DFT results

compound, symmetry, theory, result, measured
Zn2TiO4, "Imma, no. 74", DFT-PBE, density ρ 5.15 g/cm³; decomposition energy (negative if stable) 49 meV/atom; cohesive energy of the solid 4.93 eV/atom, "Zn2TiO4 (spinel, Fd-3m): density 5.12 g/cm³"
LaAcAg2As4, "Cm, no. 8", r²SCAN+rVV10, density ρ 7.84 g/cm³; decomposition energy (negative if stable) 12 meV/atom; cohesive energy of the solid 4.27 eV/atom; N(EF) 0.13 per eV per atom, -
K5Na3O4, "Amm2, no. 38", hybrid DFT (HSE06), computed min. direct gap 3.06 eV; density ρ 2.40 g/cm³, -
SrTiO3, "Imma, no. 74", DFT-PBE, volume 12 A^3/atom, SrTiO3 (Pm-3m): volume 11.91 Å³/atom (diffraction)